Crystal	Space group	System	Theory	Result	lab value
ScKBr4	C2/c	-	r2SCAN	density 3.22 g/cm³; energy above competing phases 37 meV/atom; cohesive energy 3.65 eV/atom	-
UO2(OH)2·H2O	C2/c	-	r2SCAN+rVV10	density 4.92 g/cm³; energy above competing phases 20 meV/atom; cohesive energy 4.88 eV/atom	UO3(H2O)2 (schoepite, Pbca): density 4.83 g/cm³ (X-ray density)
TaYO4	I41/amd	-	PBE	energy of formation -3.22 eV/atom	TaYO4 (M' monoclinic, P2/c): formation enthalpy -2067 kJ/mol (powder, 298 K, oxide melt solution calorimetry with literature oxide enthalpies)
TiTaC2	P4/mmm	-	PBEsol	resistivity from phonons at 300 K (in the basal plane) 14.07 μΩ cm; resistivity from phonons at 300 K (along c) 12.85 μΩ cm; electron-phonon coupling constant λ 0.478; electrons' mean free path at 300 K 7.149 nm	-
CuLi2N	Pna21	-	r2SCAN	volume 10.1 Å³/atom	-
BiSbI6	R3	ultrathin sheet, 2L	PBE+D3(BJ)	cleavage energy 0.22 J/m2	-
CrInBr3	C2/c	-	r2SCAN+rVV10	mean electron mass 3.31 m_e	-
ZnCl2	Pna21	(100) surface, 9.6 Å film	PBEsol	surface energy 0.30 J/m2	-